First-principles data

r²SCAN+U predicts that orthorhombic Na<sub>2</sub>CoH<sub>2</sub>P<sub>2</sub>O<sub>6</sub> in P2<sub>1</sub>2<sub>1</sub>2<sub>1</sub> (remark: without LO-TO splitting) has a highest-frequency Γ mode without LO–TO splitting of 2510 cm⁻¹. HSE predicts that rhombohedral MoTa<sub>2</sub>N<sub>3</sub> in R32 ([0001] axis strained uniaxially by +2%) (remark: without LO-TO splitting) has a highest-frequency Γ mode without LO–TO splitting of 586 cm⁻¹. r²SCAN+U predicts that orthorhombic GeV<sub>2</sub>O<sub>4</sub>F<sub>2</sub> in Pnma (remark: without LO-TO splitting) has a highest-frequency Γ mode without LO–TO splitting of 829 cm⁻¹. MACE-MPA-0 (machine-learned potential) gives orthorhombic Ag<sub>2</sub>O<sub>3</sub> in Fdd2 (remark: without LO-TO splitting) a highest-frequency Γ mode without LO–TO splitting of 477 cm⁻¹. DFT-LDA predicts that trigonal HgAs<sub>2</sub> in P-3m1 (remark: without LO-TO splitting) has a highest-frequency Γ mode without LO–TO splitting of 225 cm⁻¹. SevenNet-l3i5 (machine-learned potential) predicts that cubic AuBiF<sub>6</sub> in Fm-3m (remark: without LO-TO splitting) has a highest-frequency Γ mode without LO–TO splitting of 380 cm⁻¹. r²SCAN gives cubic Rh<sub>3</sub>Sc in Pm-3m (remark: without LO-TO splitting) a highest-frequency Γ mode without LO–TO splitting of 239 cm⁻¹. rVV10 gives tetragonal SnGeO<sub>2</sub> in P4/nmm ([100] axis strained uniaxially by +2%) (remark: without LO-TO splitting) a highest-frequency Γ mode without LO–TO splitting of 506 cm⁻¹. GGA-PBEsol predicts that rhombohedral Al<sub>3</sub>InNSb<sub>3</sub> in R3m (remark: without LO-TO splitting) has a highest-frequency Γ mode without LO–TO splitting of 677 cm⁻¹. PET-OMat-S (machine-learned potential) gives IrN2 in P21/c (-1.5% uniaxial strain along [100]) (remark: without LO-TO splitting) a highest-frequency Γ mode without LO–TO splitting of 865 cm⁻¹. GGA-PBEsol gives tetragonal Ru<sub>4</sub>NbTi<sub>3</sub> in P4/mmm (remark: without LO-TO splitting) a highest-frequency Γ mode without LO–TO splitting of 357 cm⁻¹. GGA-PBEsol gives tetragonal Cu<sub>2</sub>BaO<sub>2</sub> in I4<sub>1</sub>/amd (external pressure of 6 GPa) (remark: without LO-TO splitting) a highest-frequency Γ mode without LO–TO splitting of 626 cm⁻¹. MEAM (force field) gives VPt in P4/mmm (+2% biaxial strain in the (001) plane) (remark: without LO-TO splitting) a highest-frequency Γ mode without LO–TO splitting of 566 cm⁻¹. PET-OMat-S (machine-learned potential) gives orthorhombic Pb<sub>3</sub>Mo<sub>2</sub>Sb in Fmm2 (in the Mo<sub>2</sub>Sn<sub>3</sub>Sb lattice) (remark: without LO-TO splitting) a highest-frequency Γ mode without LO–TO splitting of 216 cm⁻¹. r²SCAN gives Na4P3 in Cmcm (remark: without LO-TO splitting) a highest-frequency Γ mode without LO–TO splitting of 480 cm⁻¹. In the lab, LiCl (Fm-3m) shows a highest zone-centre phonon of 201 cm⁻¹ (film, far-infrared transmission). rev-vdW-DF2 predicts that rocksalt LiCl (remark: without LO-TO splitting) has a highest-frequency Γ mode without LO–TO splitting of 197 cm⁻¹. r²SCAN gives monoclinic Mn<sub>2</sub>LaAsN<sub>2</sub> in P2<sub>1</sub>/m (remark: has imaginary modes; without LO-TO splitting) a highest-frequency Γ mode without LO–TO splitting of 678 cm⁻¹. r²SCAN gives alpha-quartz-type GaAsO<sub>4</sub> (remark: without LO-TO splitting) a highest-frequency Γ mode without LO–TO splitting of 958 cm⁻¹. r²SCAN+U+rVV10 predicts that hexagonal V<sub>2</sub>Cs<sub>3</sub>Cl<sub>9</sub> in P6<sub>3</sub>/mmc (remark: without LO-TO splitting) has a highest-frequency Γ mode without LO–TO splitting of 364 cm⁻¹. Measurements on TiNiO3 (R-3) find a highest zone-centre phonon of 705 cm⁻¹ (powder, Raman spectroscopy). MS2 predicts that ilmenite TiNiO<sub>3</sub> in R-3 (remark: without LO-TO splitting) has a highest-frequency Γ mode without LO–TO splitting of 688 cm⁻¹. GGA-PBEsol predicts that cubic MoWTa<sub>2</sub> in F-43m (remark: without LO-TO splitting) has a highest-frequency Γ mode without LO–TO splitting of 220 cm⁻¹. GGA-PBEsol predicts that AlB3P2As2 in P3m1 (remark: without LO-TO splitting) has a highest-frequency Γ mode without LO–TO splitting of 729 cm⁻¹. r²SCAN gives FeB-type NiY in Pnma (remark: without LO-TO splitting) a highest-frequency Γ mode without LO–TO splitting of 185 cm⁻¹. r²SCAN+rVV10 gives rhombohedral MoTeS in R3m (remark: without LO-TO splitting) a highest-frequency Γ mode without LO–TO splitting of 415 cm⁻¹.